Computed values

| Crystal | Symmetry | System | Theory | Remark | Result | lab value |
|---|---|---|---|---|---|---|
| Li₃Sm₃ZrSe₈ | R3̄m | - | r2SCAN+rVV10 | 4f levels left out | energy above hull 16 meV/atom; density 5.37 g/cm³ | - |
| Cs₂Pd₂Hg | Immm | - | DFT (r2SCAN) | - | computed band gap 0.00 eV | - |
| melt-quenched amorphous In₀.₇₈Al₀.₁₃Si₀.₀₉O₁.₅₄₅ | - | - | r2SCAN+rVV10 | a learned potential made the glass | density 6.06 g/cm³ | - |
| As2Se2S | C2/m | - | r2SCAN+rVV10 | - | net moment 0.00 μB per atom | - |
| NbO(PO4) | Pna21 | at 300 K | DFT (r2SCAN) | - | cubic forces at classical thermal displacements percent of harmonic 13; tunnelling percent of conductivity 53 | - |
| Ga2Al2As2O9 | Pbam | - | DFT (r2SCAN) | - | bulk over shear modulus 1.64; longitudinal sound speed 6.73 km/s; transverse sound speed 3.91 km/s; mean sound speed 4.33 km/s; Debye temperature 570 K; minimum lattice thermal conductivity 1.6 W/(m K) | - |
| Ti₄MnRu₅ | P4/mmm | - | DFT (r2SCAN) | - | nearest neighbours (Ti–Ru) 2.59 Å; nearest neighbours (Mn–Ru) 2.67 Å | - |
| InAlN2 | Pmm2 | - | PET-OMAD-S (machine-learned potential) | without LO-TO splitting | top optical phonon 721 cm⁻¹ | - |
| HfTiInAl | P4mm | - | PET-OMat-S (machine-learned potential) | - | volume 19.0 Å³ per atom | - |
| Ca₂RhCuN | P4/mmm | - | DFT (r2SCAN) | - | density of states within about 0.2 eV of the Fermi level 0.396 states/eV per atom; Drude plasma energy (mean over directions) 4.642 eV; Drude plasma energy (in the basal plane) 2.664 eV; Drude plasma energy (along c) 7.104 eV; resistivity times mean free path, ρλ (mean over directions) 15.04 10⁻¹⁶ Ω m²; resistivity times mean free path, ρλ (in the basal plane) 40.52 10⁻¹⁶ Ω m² | - |
| Na₃La₂HoSe₆ | C2/m | - | r2SCAN+rVV10 | - | electron mass (along b) 0.56 m_e; electron mass (at 10° from the normal to the bc plane) 0.57 m_e; electron mass (at 10° from c) 0.64 m_e | - |
| tricalcium divanadate (Ca₃V₂O₈) | C2/m | (201) slab, terminated by O over 2 O, from the bulk band edges | DFT (r2SCAN) | - | surface ionization energy 7.24 eV | - |
| dibismuth triselenide (Bi₂Se₃) | R3̄m | under 2 GPa | SG4 | - | computed band gap 0.00 eV | Bi2Se3 (quintuple-layer structure, R-3m) at ambient pressure: band gap 0.3 eV (ARPES) |
| La4P2TeS | P2/m | - | r2SCAN+rVV10 | - | permittivity at 633 nm (ε1) 5.3; permittivity at 633 nm (ε2) 1.2 | - |
| AlSbO₃S | C2 | - | r2SCAN+rVV10 | - | energy of formation -1.99 eV per atom | - |
| V5Ni4P4 | I4/m | - | DFT (r2SCAN) | - | shear modulus 116 GPa; Young's modulus 297 GPa; Poisson ratio 0.28; density 6.74 g/cm³; hydrostatic bulk modulus 227 GPa; universal anisotropy index 0.05 | - |
| CuPtWO6 | Pc | - | r2SCAN+U | - | volume 10.9 Å³ per atom | - |
| Nb₃Fe₃Ni₃In₂Ga | Imm2 | - | DFT-PBEsol | - | energy of formation -0.14 eV per atom | - |
| Tl₂LaYS₄ | P2/m | - | r2SCAN+rVV10 shifted to the HSE06 gap | - | computed onset above band gap 0.94 eV; onset of direct absorption at 10 per μm 3.76 eV; direct absorption at 589 nm 0.00 per μm; efficiency of an ideal solar cell 0.5 μm thick by direct absorption 2.9 % | - |
| hexagonal lanthanum sesquioxide | P3̄m1 | oxygen divacancy | PBE0 | - | transition level above valence band (+3/+2) 4.04 eV; transition level above valence band (+2/+1) 4.30 eV; transition level above valence band (+1/0) 4.88 eV; transition level above valence band (0/-1) 5.23 eV | - |
| La₆PdTe₂ | P6̄2m | - | r2SCAN+rVV10 | - | states at the Fermi level per eV per atom of its element (La 5d) 0.89; states at the Fermi level per eV per atom of its element (La 4f) 0.11; states at the Fermi level per eV per atom of its element (Pd 4d) 0.15; states at the Fermi level per eV per atom of its element (Te 5s) 0.014; states at the Fermi level per eV per atom of its element (Te 5p) 0.079 | - |
| CaB₅O₇F₃ | Cmc2₁ | - | r2SCAN shifted to the HSE06 gap | - | refractive index at long wavelengths 1.52; electronic permittivity 2.32; refractive index at 589 nm 1.53; birefringence at long wavelengths 0.058; birefringence at 589 nm 0.060; Abbe number 100 | - |
| magnesium telluride (MgTe) | P3m1 | - | DFT-PBEsol | - | lowest optical phonon at the zone centre (negative if imaginary) 21.85 cm⁻¹; mean electronic relative permittivity 5.601; long-wavelength refractive index (mean over directions) 2.367; birefringence (extraordinary less ordinary index) 0.018 | - |
| aluminium tetraoxycarbide (Al₄CO₄) | Cmc2₁ | -1% [100] uniaxial strain | DFT-PBEsol | - | computed band gap 3.79 eV | - |